Calculated properties

According to r2SCAN, Na3HF2 (Immm) (-1.6% uniaxial strain parallel to [001]) has a wavenumber of the lowest-lying optical phonon at the Brillouin zone centre (negative if imaginary) of 163.4 cm-1, an average ε∞ of 2.091 and a polarization-averaged long-wavelength refractive index of 1.446.

At the PBEsol level, RbKTe5 (Cm) shows a wavenumber of the lowest-lying optical phonon at the Brillouin zone centre (negative if imaginary) of 41.83 cm-1.

At the PBEsol level, wurtzite ZnS (P6_3mc) (applied [0001]–[11-20] shear of +2.25%) shows a wavenumber of the lowest-lying optical phonon at the Brillouin zone centre (negative if imaginary) of 69.07 cm-1, a lattice thermal conductivity (κxx + κyy + κzz)/3 at room temperature of 39.65 W/(m K), a κL perpendicular to c at room temperature of 39.07 W/(m K), a κL,c(300 K) of 40.82 W/(m K) and a mean κ_lat of the monoisotopic crystal at room temperature of 44.91 W/(m K). Experimentally, unstrained ZnS (F-43m) has a thermal conductivity of 27 W/(m K) (300 K) and a thermal conductivity of 18.6 W/(m K) (polycrystal, 99.99% dense, 300 K, steady-state longitudinal heat flow). Experimentally, unstrained ZnS (wurtzite, P63mc) has a thermal conductivity of 27 W/(m K) (in the basal plane).

At the r2SCAN level, BaPtIn3 (I4mm) shows a wavenumber of the lowest-lying optical phonon at the Brillouin zone centre (negative if imaginary) of 48.56 cm-1.

At the PBEsol level, Ti2RuSi2 (Immm) (+0.8% biaxial strain in the (001) plane) shows a wavenumber of the lowest-lying optical phonon at the Brillouin zone centre (negative if imaginary) of 147.0 cm-1.

According to LDA, D022 TaNi3 (I4/mmm) has a wavenumber of the lowest-lying optical phonon at the Brillouin zone centre (negative if imaginary) of 170.8 cm-1.

At the r2SCAN level, Cd2ZnS2Te (P3m1) shows a wavenumber of the lowest-lying optical phonon at the Brillouin zone centre (negative if imaginary) of 31.71 cm-1.

At the PET-OMat-S (machine-learned potential) level, Zr2Pt2PbSi (R3m) shows a wavenumber of the lowest-lying optical phonon at the Brillouin zone centre (negative if imaginary) of 72.26 cm-1.